DFT results

1. LaAgO3 [R-3c]: r2SCAN meta-GGA plasma frequency 2.24 eV, rms Fermi velocity 3.93 ×10⁵ m/s, resistivity times mean free path 42.5 ×10⁻¹⁶ Ω m², lowest plasma frequency 1.98 eV, highest plasma frequency 2.36 eV, resistivity times mean free path along best axis 39.6 ×10⁻¹⁶ Ω m²
2. orthorhombic lithium orthovanadate (Li3VO4) [Pmn2_1]: HSE06 hybrid DFT computed least direct gap 5.81 eV, computed band gap with spin-orbit coupling 5.74 eV; vs lab value: optical gap = 3.87 eV (single crystal, UV-visible transmission edge)
3. beta-silicon nitride, complex formed by substitutional Mg on the Si site and substitutional Mg on the Si site: HSE06 hybrid DFT (remark: the host may rearrange around Mg_Si–Mg_Si(+1); a lower state of Mg_Si–Mg_Si(+1) may be missing) binding energy (positive if they attract) (Fermi level at the valence band's top) 1.88 eV
4. orthorhombic Ag1 Bi1 Cl2 S1 [Cmcm], vacancy on the Bi sublattice, in the growth regime where the defect forms most readily: r2SCAN with HSE06 band edges formation energy with Fermi level at valence band top (charge +1) 2.00 eV, formation energy with Fermi level at valence band top (charge -1) 2.98 eV, formation energy with Fermi level at valence band top (charge -2) 3.35 eV, formation energy with Fermi level at valence band top (charge -3) 3.87 eV
5. tetragonal Rh1 Sn8 Sr2 [P4/mmm]: r2SCAN meta-GGA elastic constant (C11) 93.7 GPa, elastic constant (C12) 39.8 GPa, elastic constant (C13) 36.8 GPa, elastic constant (C33) 92.4 GPa, elastic constant (C44) 30.1 GPa, elastic constant (C66) 37.7 GPa
6. xenotime thulium phosphate (110) surface, 2 O termination above TmP: r2SCAN meta-GGA (remark: 4f levels left out) computed gap at face 5.61 eV
7. CoCu7 [Fmmm]: HSE06 hybrid DFT density of states within about 0.4 eV of the Fermi level 0.249 states/eV per atom, largest spin moment on one atom 2.030 μB
8. Si-B-O glass (cation ratio Si:B = 66:34): r2SCAN+rVV10 (remark: a learned potential made the glass) longitudinal speed of sound 5.22 km/s, transverse speed of sound 3.03 km/s